Calculated properties

crystal  symmetry  system  observed  functional  remark  result
KPt2F11  Ibam  -  -  DFT-r2SCAN  -  E_above_hull 16 meV per atom; E_coh 3.21 eV/atom; volumetric mass density 4.42 g cm⁻³; formation energy per atom including spin-orbit coupling -1.691 eV/atom
Rb2ZnCl2F2  I4/mmm  -  -  DFT-r2SCAN  -  electron DOS effective mass 0.51 m_0; effective density of states in the conduction band at 300 K 9e+18 cm^-3; energy separation between the two lowest conduction bands 2.97 eV; m_h 4.2 m_0; hole density-of-states effective mass 6.3 m_0; effective valence band density of states (300 K) 4e+20 cm^-3
K5AgI6  C2/m  -  -  r2SCAN+rVV10  -  E_above_hull 35 meV per atom; E_coh 2.80 eV/atom; volumetric mass density 3.69 g cm⁻³; formation energy per atom including spin-orbit coupling -1.407 eV/atom
AgCu2PSe4  I-42m  electrons  -  HSE06 + SOC  -  peak relaxation-time-normalized power factor at 300 K with S at least 100 μV K⁻¹ in absolute value 1.4 ×10¹⁰ W/(m K² s); peak relaxation-time-normalized power factor at 600 K with S at least 100 μV K⁻¹ in absolute value 15 ×10¹⁰ W/(m K² s)
C2H9N5O7  P-1  -  -  r2SCAN+rVV10  -  energy separation between the two highest valence bands 0.06 eV
BaPd2Se4  P21/m  electrons  -  r2SCAN + SOC  The undoped crystal's own electrons and holes change the coefficient by 10 μV/K or more up to 10¹⁸ per cm³ at 600 K and up to 10¹⁹ at 900 K, and the second set's often at heavier doping and lower temperature too. Those values hang on the gap, and on giving electrons and holes the same relaxation time. r2SCAN usually makes a gap too narrow. HSE06 gives these bands a gap of 1.09 eV  Seebeck coefficient α for a doping density of 1e+18/cm³ at 900 K -285 μV/K; Seebeck coefficient α for a doping density of 1e+19/cm³ at 900 K -359 μV/K; Seebeck coefficient α for a doping density of 1e+20/cm³ at 900 K -203 μV/K; Seebeck coefficient α for a doping density of 1e+21/cm³ at 900 K -57 μV/K
TmWO4Cl  P-1  -  -  r2SCAN shifted to the HSE06 gap  -  refractive index in the long-wavelength limit 1.90; high-frequency dielectric constant 3.61; refractive index at 589 nm 1.93; long-wavelength birefringence 0.069; Δn(589 nm) 0.074; ν_d 36
V3MnAl2  P4mm  -  -  DFT-r2SCAN  -  Curie temperature 1610 K; T_MFA 3100 K; T_CW -2330 K; spin wave (SW) bandwidth W_SW 847 meV
Sr2CoGe2O7 (110) surface  P-42_1m  top layer Sr, then 2 O, from the bulk band edges  -  r2SCAN+U  -  surface ionization potential 4.4 eV
CaLaY2Te4  Imma  Imma order with 62% unlike pairs  -  TM  -  formation energy -1.5 eV/atom
Na5CrBr8  Cmmm  -  -  r2SCAN + SOC  -  net spin magnetization 0.09 T
Fm-3m PbS(100) on Fm-3m GeTe(100)  -  -  -  r2SCAN+rVV10  -  W_sep 0.59 J m⁻²; shortest film–substrate distance 2.71 Å
Ca2IrGaO6  C2/m  germanium incorporated on the gallium sublattice, 1/4 substitution  -  r2SCAN+rVV10  -  N(E) within ~0.4 eV of E_F 0.305 states/eV per atom; spin polarization near the Fermi level -72.40 %; net spin magnetic moment per cell 6.995 Bohr magnetons; largest local magnetic moment (spin contribution) 0.843 Bohr magnetons
a-HfO2 with a Ti3Sn metal gate  -  -  -  DFT-r2SCAN  a learned potential made the glass  work function of the separated electrode 3.60 eV; work per unit area to separate the interface without relaxation 2.54 J m⁻²
WNi2  Immm  -  -  DFT-PBEsol  -  lowest zone-center optical phonon frequency (negative if imaginary) 144.0 cm-1
Ga1.917Ag0.083O3  C2/m  chemically disordered alloy  -  DFT-r2SCAN  -  avg. NN spacing (Ga–O) 1.93 Å; avg. NN spacing (Ag–O) 2.15 Å
TiMo5  C2/m  -  -  DFT-r2SCAN  -  46 component of the elastic stiffness tensor in Voigt notation -19.6 GPa
Sc2AlMoO6  R3  T/K = 300  -  r2SCAN+U  -  median MFP of heat-carrying phonons 61 nm; v_median of heat-carrying phonons 4.2 km s⁻¹; τ_median of heat-conducting phonons 13 ps
langasite-type barium tantalum gallium silicate  -  electrons as charge carriers  -  r2SCAN + SOC  -  (PF/τ)_max (300 K) 4.0 ×10¹⁰ W/(m K² s); (PF/τ)_max (600 K) 12 ×10¹⁰ W/(m K² s); (PF/τ)_max (900 K) 18 ×10¹⁰ W/(m K² s)
Y8Ga3Te4Se  R-3m  -  -  r2SCAN+rVV10  -  Y 4d PDOS at E_F (states/eV/Y atom) 0.57; Ga 4s PDOS at E_F (states/eV/Ga atom) 0.002; Ga 4p PDOS at E_F (states/eV/Ga atom) 0.64; Te 5s PDOS at E_F (states/eV/Te atom) 0.003; Te 5p PDOS at E_F (states/eV/Te atom) 0.067; Se 4p PDOS at E_F (states/eV/Se atom) 0.023
KIn2As2  R-3m  -  -  DFT-r2SCAN  -  r.m.s. velocity on the Fermi surface 4.39 10⁵ m/s; intraband plasma frequency for a-axis polarisation 2.40 eV; intraband plasma frequency for b-axis polarisation 2.40 eV; Drude plasma frequency for E ∥ c 1.08 eV
ZnGa4As4S  R3m  arsenic monovacancy, position 3a, x/a = 0, y/b = 0, z/c = 0.95  -  r2SCAN with HSE06 band edges  further charges may be stable  zero-phonon energy for hole capture at a centre of charge 0 0.80 eV; reorganisation energy λ for hole capture by a centre of charge 0 0.55 eV; average phonon energy ⟨ħω⟩ for hole trapping at a defect of charge 0 15 meV; classical NMP hole-capture barrier (initial charge state 0) 0.03 eV
KAlSi3O8  P-1  electrons  -  r2SCAN + SOC  -  Seebeck coefficient α for a doping density of 1e+18/cm³ at 900 K -548 μV/K; Seebeck coefficient α for a doping density of 1e+19/cm³ at 900 K -352 μV/K; Seebeck coefficient α for a doping density of 1e+20/cm³ at 900 K -167 μV/K
MgHBr (0001) surface  R-3m  -  -  r2SCAN+rVV10  -  surface energy 0.1 J m⁻²
β-germanium(IV) sulfide  P2_1/c  -  a = 6.695, b = 16.037, c = 11.423 Å (monoclinic layered, single crystal, 300 K, single-crystal X-ray diffraction, on the paper's own axes)  PBE0  it relaxed far from the starting structure  unit-cell edge length a 6.814 Å; b 16.408 Å; cell parameter along the c axis 13.433 Å; angle β between lattice vectors a and c 91.85 deg
MnTi4S8  C2/m  -  -  DFT-r2SCAN  -  net magnetization 0.16 T; electron spin polarisation at ε_F -54 %
HfRh2Ir  P4/mmm  -  -  DFT-r2SCAN  -  N(E_F) including spin-orbit coupling 0.74 per eV per atom; binding energy per atom relative to free atoms (SOC included) 6.54 eV/atom
LaCu3  Pnma  -  -  DFT-r2SCAN  -  principal component of the electric field gradient at the lanthanum site -7.14 ×10²¹ V/m²; asymmetry parameter η of the La EFG tensor 0.65; La NQCC (absolute value) 35.6 MHz; highest zero-field quadrupole resonance frequency of the La nuclei 7.29 MHz
C7H7IO3  P2_1/c  -  -  r2SCAN+rVV10  -  number of 5p electrons per iodine atom in filled states 5.0; VBM-referenced center of mass of the occupied I 5p partial DOS -0.84 eV
calcite (calcium carbonate)  -  (10-14) surface plane  surface energy = 0.23 J/m² (calcite, single crystal, (10-14) face, cleavage)  DFT-r2SCAN  -  surface energy 0.5 J m⁻²
vanadium aluminium carbide MAX phase  P6_3/mmc  -0.8% equibiaxial strain in (11-20)  -  PBEsol+DMFT  -  maximum long-time d-shell magnetic moment in the paramagnetic phase 0.142 Bohr magnetons; largest instantaneous d-shell magnetic moment 1.788 Bohr magnetons; quasiparticle mass renormalization 1.215
BaZnOSe  P3m1  -  -  DFT-r2SCAN  -  Zn NQCC (absolute value) 21.4 MHz; highest zero-field quadrupole resonance frequency of the Zn nuclei 6.42 MHz; principal component of the electric field gradient at the oxygen site 6.39 ×10²¹ V/m²; asymmetry parameter η of the O EFG tensor 0.00; O NQCC (absolute value) 3.96 MHz; highest zero-field quadrupole resonance frequency of the O nuclei 1.19 MHz